According to r2SCAN+U, BaV(PO4)2 (space group P-1) has an energy above the convex hull of 15 meV atom⁻¹ and a mass per unit volume of 3.96 g/cm^3. At the r2SCAN+rVV10 level, Ru(HF2)F4 (space group P-1) shows an unsigned quadrupole coupling constant (QCC) of H of 0.067 MHz and a H NQR frequency ν_NQR (highest line) of 0.055 MHz. Measurements on Sc5Si3 (P63/mcm) find a formation enthalpy of -719.1 kJ/mol (solute-solvent drop calorimetry at 1473 K). According to DFT-r2SCAN, scandium silicide (Sc₅Si₃) (space group P6₃/mcm) has a formation energy per atom of -0.81 eV atom⁻¹. At the DFT-r2SCAN level, yttrium scandium titanium germanide (YScTi₂Ge₂) (space group P4mm) shows a net magnetization of 0.00 μB per atom. According to r2SCAN+rVV10, ZrWPtS6 (space group P3m1) has a lowest Γ-point phonon frequency excluding acoustic modes (imaginary reported as negative) of 25.75 cm-1. According to DFT-r2SCAN, As₂C₂Ta₃V (space group P3m1) has a cell volume per atom of 13.6 Å^3/atom. At the DFT-PBEsol level, copper zinc hafnium sulfide (Cu₂ZnHfS₄) (space group I4̄2m) (biaxial ε_∥ = -0.8%, (001) plane) shows a cell volume per atom of 19.1 Å^3/atom. At the r2SCAN+rVV10 level, Ag₂GeHgSTe₃ (space group Cm) shows a calculated band gap of 0.35 eV. According to DD-RSH-CAM with spin-orbit coupling, CaSTeZn (space group R3m) has a calculated band gap of 3.05 eV. At the r2SCAN+U level, FeSb3(PO4)6 (space group R3) shows an on-site magnetic moment m_Fe of 4.10 Bohr magnetons. According to DFT-HSE06, BaCrFSe₂ (space group P2₁/m) has a calculated min. direct gap of 2.14 eV. At the r2SCAN+rVV10 level, C₁₂H₁₁NO₃ (space group P1̄) shows an average Bader charge of C of 0.30 e, an average Bader charge of H of 0.12 e, an average Bader charge of O of -1.21 e and an average Bader charge of N of -1.30 e. According to r2SCAN shifted to the HSE06 gap, NaSSbSe (space group R3m) has a calculated absorption onset relative to the band gap of 0.49 eV, a direct optical absorption onset E_onset at 10 μm⁻¹ of 2.14 eV, a direct contribution to the absorption coefficient at 589 nm of 9.5 per μm and a η_max of an ideal 0.5 μm thick solar cell (direct transitions only) of 19.4 %. At the DFT-HSE06 level, Al on La's site next to N on O's site in hexagonal La2O3 (space group P-3m1) (remark: the host may rearrange around Al_La–N_O(+7); Al_La–N_O(+7) may not be converged; the host may rearrange around N_O(+7); N_O(+7) may not be converged) shows a complex binding energy (positive if bound) for Fermi level at the host's own trapped hole's level of 1.25 eV. According to DFT-PBEsol, vanadium niobium nitride (VNbN₂) (space group Pmm2) has a lowest Γ-point phonon frequency excluding acoustic modes (imaginary reported as negative) of 263.7 cm-1. According to DFT-r2SCAN, iron palladium silicide (FePdSi) (space group P4/nmm) has an unscreened intraband plasma energy of 2.74 eV, a minimum unscreened plasma energy over polarizations of 2.38 eV, a lowest plasmon energy of 18.85 eV, a −ε_1/ε_2 at 633 nm of 0.07, a solar absorptance α_s (opaque) of 45 % and a visible light transmittance of a 10 nm film of 30 %. According to DFT-HSE06, Br₂FIn (space group Immm) has a calculated band gap of 3.72 eV. At the DFT-HSE06 level, O₇Rb₃ScSi₂ (space group P6₃/mmc) shows a calculated min. direct gap of 5.48 eV and a calculated electronic band gap E_g with SOC included of 5.48 eV. According to DFT-HSE06, titanium palladium nickel silicide (TiPdNiSi) (space group F4̄3m) has a calculated band gap of 0.00 eV. At the DFT-r2SCAN level, the BNaO₄Si(112̄0) surface (space group P6₃) shows a surface energy of 1.13 J m-2. According to DFT-PBEsol, intermetallic NbTaMo₄ (space group P3m1) has a cell volume per atom of 16.0 Å^3/atom. At the DFT-r2SCAN level, barium lanthanum indium oxide (Ba₃LaInO₆) (space group R3̄c) shows an rms thermal displacement of Ba atoms parallel to c at 298 K of 0.089 Å, a 298 K rms displacement ⟨u_⊥c²⟩^(1/2) of barium atoms of 0.086 Å, an rms thermal displacement of La atoms parallel to c at 298 K of 0.064 Å, a 298 K rms displacement ⟨u_⊥c²⟩^(1/2) of lanthanum atoms of 0.083 Å, an rms thermal displacement of In atoms parallel to c at 298 K of 0.062 Å and a 298 K rms displacement ⟨u_⊥c²⟩^(1/2) of indium atoms of 0.076 Å. According to r2SCAN+rVV10, C₃H₉In (space group R3̄) has an effective mass of electrons in the (001) plane of 0.83 m0 and an electron effective mass along the c axis of 0.62 m0. At the DFT-r2SCAN level, SrLa2SnO6 (space group R-3) (-3% uniaxial strain along [11-20]) (remark: without LO-TO splitting) shows a top zone-centre optical mode of 638 cm-1.